HSE06 + spin-orbit coupling gives CB electrons in InSe3 (No. 1) a S at carrier concentration 1e+18 cm⁻³ and T = 300 K of -372 uV/K, a S at carrier concentration 1e+19 cm⁻³ and T = 300 K of -198 uV/K, a S at carrier concentration 1e+20 cm⁻³ and T = 300 K of -81 uV/K and a S at carrier concentration 1e+21 cm⁻³ and T = 300 K of -17 uV/K.
HSE06 + spin-orbit coupling gives GaPPt5 (No. 123) an undoped Seebeck coefficient α at 300 K (scattering rate ∝ DOS) of -7 uV/K, an undoped Seebeck coefficient α at 600 K (scattering rate ∝ DOS) of 0 uV/K and an undoped Seebeck coefficient α at 900 K (scattering rate ∝ DOS) of 5 uV/K.
DFT-r2SCAN gives β-Mg2P2O7 (C2/m) a cell volume per atom of 11 A^3/atom. Experiment gives it a volume of 10.69 Å³/atom (diffraction).
DFT-r2SCAN predicts that ZnSc3N2 (P63/mmc) has a largest local moment of 0.03 Bohr magnetons, a spontaneous magnetization of 0.02 T and a Fermi-level spin polarization magnitude of 27 %.